In experiments on Ni2B (I4/mcm), the bulk modulus is 236.8 GPa (powder, high-pressure X-ray diffraction). Calculations on Ni2B [I4/mcm] with HSE06 yield a bulk modulus in HSE06 of 270 GPa, a shear modulus in HSE06 of 106 GPa and a Young's modulus in HSE06 of 281 GPa.
With HSE06, we obtain for O6 Sn1 Ti2 [P-31m] a bulk modulus in HSE06 of 228 GPa, a shear modulus in HSE06 of 121 GPa and a Young's modulus in HSE06 of 309 GPa.